First-principles data

With HSE06, we obtain for Nb2 Ni1 in I4/mcm, tetragonal a lowest optical phonon at the zone centre (negative if imaginary) of -26.38 cm⁻¹.

With r2SCAN, we obtain for Co1 Gd3 Ni1 in C2/m, monoclinic an electrons per atom (filled shells, Ni 3d) of 8.9 and a band centre from the Fermi level (filled shells, Ni 3d) of -1.89 eV.

Calculations on Ba(OH)Br (barium hydroxide bromide) in Pnma, orthorhombic with r2SCAN yield a shear modulus of 11 GPa and a Young's modulus of 29 GPa.

Calculations on Cr1 O4 Sr2 in P2_1/m, monoclinic with HSE06 yield a computed least direct gap of 3.51 eV. In the lab, Cr1 O4 Sr2 (I4/mmm) shows a band gap of 0.3 eV (film, in-plane optical conductivity).

Calculations on Se4 Ta1 Zr1 in C2/m, monoclinic with r2SCAN+rVV10 yield an interband ε2 (0.5 eV) of 2.4, an interband ε2 (0.75 eV) of 2.7, an interband ε2 (1 eV) of 4.2, an interband ε2 (1.25 eV) of 8.1, an interband ε2 (1.5 eV) of 11 and an interband ε2 (2 eV) of 10.

With r2SCAN-L, we obtain for CsNaCdS2 in I-4m2 a volume of 27.8 Å³ per atom.

With HSE06, we obtain for ordered Mg0.5Hg0.5Se0.75Te0.25 in R3m, rhombohedral ((11-20)-plane biaxial strain: +2%) a computed band gap of 0.68 eV.

With r2SCAN+rVV10 with HSE06 band edges, we obtain for fluorine incorporated on the sulfur sublattice in BS2 (boron disulfide) in P2_1/c, monoclinic (Wyckoff 4e, fractional coordinates (0.39, 0.74, 0.78), defect formation energy minimized over allowed chemical potentials) a formation energy with Fermi level in mid gap of 1.47 eV.